DFT results

intermetallic Rh5IrPt2 in I4/mmm by r²SCAN => formation energy relative to the convex hull 3 meV per atom, E_coh 5.74 eV/atom, electronic DOS g(EF) 1.18 per eV per atom, bare Sommerfeld coefficient 22.24 mJ/(mol K²), calculated density 16.07 g/cm³, energy of formation including the spin-orbit interaction -0.040 eV/atom
barium bismuth antimonide Ba3Bi2Sb4 in C2/m by r²SCAN+rVV10 => formation energy relative to the convex hull 93 meV per atom, E_coh 3.33 eV/atom, electronic DOS g(EF) 0.18 per eV per atom, bare Sommerfeld coefficient 3.87 mJ/(mol K²), calculated density 6.54 g/cm³, energy of formation including the spin-orbit interaction -0.791 eV/atom
sodium protactinium zirconium selenide Na3Pa2ZrSe6 in C2/m by r²SCAN => formation energy relative to the convex hull 52 meV per atom, E_coh 4.60 eV/atom, electronic DOS g(EF) 0.37 per eV per atom, bare Sommerfeld coefficient 10.6 mJ/(mol K²), calculated density 6.07 g/cm³, energy of formation including the spin-orbit interaction -1.524 eV/atom
hafnium titanium indium nitride HfTi2InN in P4/mmm by r²SCAN => formation energy relative to the convex hull 51 meV per atom, E_coh 5.52 eV/atom, electronic DOS g(EF) 0.49 per eV per atom, bare Sommerfeld coefficient 5.75 mJ/(mol K²), calculated density 8.52 g/cm³, energy of formation including the spin-orbit interaction -0.941 eV/atom
calcium gold phosphide CaAu2P4 in Fddd by r²SCAN => formation energy relative to the convex hull 75 meV per atom, E_coh 3.65 eV/atom, electronic DOS g(EF) 0.03 per eV per atom, bare Sommerfeld coefficient 0.42 mJ/(mol K²), calculated density 6.13 g/cm³, energy of formation including the spin-orbit interaction -0.441 eV/atom
RuCuZn in P4/nmm by r²SCAN => formation energy relative to the convex hull 25 meV per atom, E_coh 3.96 eV/atom, electronic DOS g(EF) 0.50 per eV per atom, bare Sommerfeld coefficient 3.57 mJ/(mol K²), calculated density 9.91 g/cm³
intermetallic Er2Mg2Ru in I4/mmm by r²SCAN => formation energy relative to the convex hull 0.0 meV per atom, electronic DOS g(EF) 0.46 per eV per atom, bare Sommerfeld coefficient 5.40 mJ/(mol K²), calculated density 6.97 g/cm³
intermetallic Ba2Pd2Al in Fdd2 by r²SCAN => formation energy relative to the convex hull 32 meV per atom, E_coh 3.78 eV/atom, electronic DOS g(EF) 0.64 per eV per atom, bare Sommerfeld coefficient 7.55 mJ/(mol K²), calculated density 6.25 g/cm³
cobalt platinum silicide CoPtSi4 in P4/mmm by r²SCAN => formation energy relative to the convex hull 0.0 meV per atom, E_coh 5.28 eV/atom, electronic DOS g(EF) 0.20 per eV per atom, bare Sommerfeld coefficient 2.82 mJ/(mol K²), calculated density 7.20 g/cm³, energy of formation including the spin-orbit interaction -0.435 eV/atom
calcium titanium iridium germanide CaTiIr2Ge in I-4m2 by r²SCAN => formation energy relative to the convex hull 85 meV per atom, E_coh 5.73 eV/atom, electronic DOS g(EF) 0.65 per eV per atom, bare Sommerfeld coefficient 7.65 mJ/(mol K²), calculated density 9.79 g/cm³, energy of formation including the spin-orbit interaction -0.743 eV/atom
SrPtZn2Ge in Imm2 by r²SCAN => formation energy relative to the convex hull 113 meV per atom, E_coh 3.41 eV/atom, electronic DOS g(EF) 0.48 per eV per atom, bare Sommerfeld coefficient 5.70 mJ/(mol K²), calculated density 8.18 g/cm³, energy of formation including the spin-orbit interaction -0.539 eV/atom
barium aluminum silicide Ba2AlSi in P21/m by r²SCAN => formation energy relative to the convex hull 39 meV per atom, E_coh 3.47 eV/atom, electronic DOS g(EF) 0.40 per eV per atom, bare Sommerfeld coefficient 3.72 mJ/(mol K²), calculated density 3.93 g/cm³
intermetallic BaZrPt in P4/nmm by r²SCAN => formation energy relative to the convex hull 53 meV per atom, E_coh 5.22 eV/atom, electronic DOS g(EF) 0.92 per eV per atom, bare Sommerfeld coefficient 6.48 mJ/(mol K²), calculated density 8.13 g/cm³, energy of formation including the spin-orbit interaction -0.750 eV/atom
intermetallic Zr2IrCu in P21/m by r²SCAN => formation energy relative to the convex hull 0.0 meV per atom, E_coh 6.24 eV/atom, electronic DOS g(EF) 0.51 per eV per atom, bare Sommerfeld coefficient 4.76 mJ/(mol K²), calculated density 10.09 g/cm³, energy of formation including the spin-orbit interaction -0.640 eV/atom
intermetallic TiTa2Ir9 in P4/mmm by r²SCAN => formation energy relative to the convex hull 0.0 meV per atom, E_coh 7.83 eV/atom, electronic DOS g(EF) 0.41 per eV per atom, bare Sommerfeld coefficient 11.5 mJ/(mol K²), calculated density 20.23 g/cm³, energy of formation including the spin-orbit interaction -0.764 eV/atom
Ag2AuIn in I4/mmm by r²SCAN => formation energy relative to the convex hull 27 meV per atom, E_coh 3.01 eV/atom, electronic DOS g(EF) 0.27 per eV per atom, bare Sommerfeld coefficient 2.56 mJ/(mol K²), calculated density 11.93 g/cm³, energy of formation including the spin-orbit interaction -0.122 eV/atom
intermetallic CaAuZn in Imm2 by r²SCAN => formation energy relative to the convex hull 21 meV per atom, E_coh 2.96 eV/atom, electronic DOS g(EF) 0.50 per eV per atom, bare Sommerfeld coefficient 3.54 mJ/(mol K²), calculated density 7.81 g/cm³, energy of formation including the spin-orbit interaction -0.650 eV/atom
CaPtCuGe2 in I-4m2 by r²SCAN => formation energy relative to the convex hull 27 meV per atom, E_coh 4.49 eV/atom, electronic DOS g(EF) 0.42 per eV per atom, bare Sommerfeld coefficient 4.95 mJ/(mol K²), calculated density 8.13 g/cm³, energy of formation including the spin-orbit interaction -0.593 eV/atom
intermetallic La2AlSn8 in P4/mmm by r²SCAN => formation energy relative to the convex hull 100 meV per atom, E_coh 3.72 eV/atom, electronic DOS g(EF) 0.52 per eV per atom, bare Sommerfeld coefficient 13.5 mJ/(mol K²), calculated density 6.92 g/cm³, energy of formation including the spin-orbit interaction -0.308 eV/atom
intermetallic TaZn5 in Cmmm by r²SCAN => formation energy relative to the convex hull 60 meV per atom, E_coh 2.57 eV/atom, electronic DOS g(EF) 0.30 per eV per atom, bare Sommerfeld coefficient 4.26 mJ/(mol K²), calculated density 9.65 g/cm³, energy of formation including the spin-orbit interaction -0.019 eV/atom
CaPd4Ga2 in P42/mnm by r²SCAN => formation energy relative to the convex hull 40 meV per atom, E_coh 4.17 eV/atom, electronic DOS g(EF) 0.37 per eV per atom, bare Sommerfeld coefficient 6.09 mJ/(mol K²), calculated density 8.36 g/cm³
intermetallic ZrPtAl in P-62c by r²SCAN => formation energy relative to the convex hull 0.0 meV per atom, E_coh 6.13 eV/atom, electronic DOS g(EF) 0.64 per eV per atom, bare Sommerfeld coefficient 4.53 mJ/(mol K²), calculated density 9.78 g/cm³, energy of formation including the spin-orbit interaction -1.143 eV/atom
intermetallic Mg2MnPd6 in P42/mnm by r²SCAN => formation energy relative to the convex hull 20 meV per atom, E_coh 3.99 eV/atom, electronic DOS g(EF) 0.34 per eV per atom, bare Sommerfeld coefficient 7.11 mJ/(mol K²), calculated density 9.04 g/cm³
barium gallium silicide Ba2GaSi in P21/m by r²SCAN => formation energy relative to the convex hull 24 meV per atom, E_coh 3.39 eV/atom, electronic DOS g(EF) 0.51 per eV per atom, bare Sommerfeld coefficient 4.76 mJ/(mol K²), calculated density 4.58 g/cm³
K3Sr(BO3)2 in P-3m1 by r²SCAN => formation energy relative to the convex hull 37 meV per atom, E_coh 5.18 eV/atom, electronic DOS g(EF) 0.41 per eV per atom, bare Sommerfeld coefficient 11.8 mJ/(mol K²), calculated density 2.74 g/cm³
intermetallic Mg11Rh2 in I-43m by r²SCAN => formation energy relative to the convex hull 6 meV per atom, E_coh 2.52 eV/atom, electronic DOS g(EF) 0.45 per eV per atom, bare Sommerfeld coefficient 13.7 mJ/(mol K²), calculated density 3.13 g/cm³
Ca2CuAu4Ga3 in P-4m2 by r²SCAN => formation energy relative to the convex hull 39 meV per atom, E_coh 3.57 eV/atom, electronic DOS g(EF) 0.41 per eV per atom, bare Sommerfeld coefficient 9.8 mJ/(mol K²), calculated density 9.48 g/cm³, energy of formation including the spin-orbit interaction -0.558 eV/atom
Bi2NiTeO8 in Cmmm by r²SCAN+U => formation energy relative to the convex hull 118 meV per atom, electronic DOS g(EF) 0.20 per eV per atom, bare Sommerfeld coefficient 5.8 mJ/(mol K²), calculated density 7.67 g/cm³, energy of formation including the spin-orbit interaction -1.031 eV/atom
intermetallic Sr3In3Sn2 in Cmcm by r²SCAN => formation energy relative to the convex hull 84 meV per atom, E_coh 2.97 eV/atom, electronic DOS g(EF) 0.50 per eV per atom, bare Sommerfeld coefficient 9.44 mJ/(mol K²), calculated density 5.55 g/cm³, energy of formation including the spin-orbit interaction -0.589 eV/atom
Yb2Cd(BO3)2 in C2/m by r²SCAN => formation energy relative to the convex hull 240 meV per atom, E_coh 5.77 eV/atom, electronic DOS g(EF) 0.38 per eV per atom, bare Sommerfeld coefficient 9.9 mJ/(mol K²), calculated density 7.59 g/cm³, energy of formation including the spin-orbit interaction -2.611 eV/atom
NiAs-type PdTe by r²SCAN => formation energy relative to the convex hull 23 meV per atom, E_coh 3.54 eV/atom, electronic DOS g(EF) 0.53 per eV per atom, bare Sommerfeld coefficient 2.48 mJ/(mol K²), calculated density 8.94 g/cm³, energy of formation including the spin-orbit interaction -0.341 eV/atom [expt.: cohesive energy 626 kJ/mol, or 3.24 eV per atom (heats of formation), Sommerfeld coefficient 6.3 mJ/(mol K²) (below 10 K, from the heat capacity, on a polycrystal), density 9.18 g/cm³ (kotulskite, nickeline type), formation enthalpy -39 kJ/mol (298 K)]
barium magnesium silver antimonide Ba2MgAg3Sb4 in P-4m2 by r²SCAN+rVV10 => formation energy relative to the convex hull 7 meV per atom, E_coh 3.37 eV/atom, electronic DOS g(EF) 0.10 per eV per atom, bare Sommerfeld coefficient 2.4 mJ/(mol K²), calculated density 6.73 g/cm³, energy of formation including the spin-orbit interaction -0.671 eV/atom